G0W0 with the Wannier-Mott model (from r²SCAN) predicts that InGaS3 [P61] (remark: with the binding by the Wannier-Mott model) has a calculated optical gap E_opt from G_0W_0 plus the Bethe-Salpeter equation of 3.43 eV and an energy of the lowest-lying direct excitonic state at the G₀W₀+BSE level of 3.44 eV. In experiments on it, the band gap is 2.73 eV (imaging spectroscopic ellipsometry).

G0W0 with the Wannier-Mott model (from r²SCAN) predicts that rhombohedral AlBiO3 (remark: with the binding by the Wannier-Mott model) has a calculated optical gap E_opt from G_0W_0 plus the Bethe-Salpeter equation of 4.23 eV and an energy of the lowest-lying direct excitonic state at the G₀W₀+BSE level of 4.29 eV.